First-principles data

crystal; symmetry; functional; remark; bulk modulus B [GPa]; measured
layered lithium cobalt oxide; -; r²SCAN; -; 168; bulk modulus 141 GPa (layered rhombohedral (O3), powder, 300 K, high-pressure synchrotron XRD)
W3Be4C5; P-6m2; r²SCAN; -; 313; -
Ir3VZr2; P63/mmc; r²SCAN; -; 239; -
Sb4N6Se; Pnnm; GGA-PBEsol; doubtful: it relaxed to a cell whose proportions differ from the given one's by over 8%; 23; -